## magnesium palladium platinum arsenide (MgPdPt$_{4}$As) (P4/mmm, no. 123)
r2SCAN results
R(450 nm): 64 %
R(550 nm): 66 %
R(633 nm): 60 %
R(650 nm): 59 %

## MgMn$_{2}$O$_{4}$ (magnesium manganese(III) oxide) (Cc, no. 9)
r2SCAN+U results
band gap pressure coefficient: 4.6 meV/GPa
theoretical band gap volume deformation potential: -0.75 eV
theoretical slope of the minimum direct gap vs. ln(V/V$_{0}$): -0.76 eV
relative change in magnetic moment per unit volumetric strain, (dM/M)/(dV/V): 0.23
hydrostatic bulk modulus: 164 GPa
observed: MgMn2O4 (tetragonal spinel, I41/amd): bulk modulus 155.1 GPa (high-pressure synchrotron powder XRD)

## yttrium copper silicide (Y$_{3}$Cu$_{4}$Si$_{4}$) (Immm, no. 71)
r2SCAN results
K$_{0}$: 114 GPa

## NiAs-type titanium monosulphide, -1.6% equibiaxial strain in (10$\bar{1}$0)
r2SCAN results
minimum optical phonon frequency ω$_{min}$ at the Γ point (imaginary modes negative): 248.8 cm⁻¹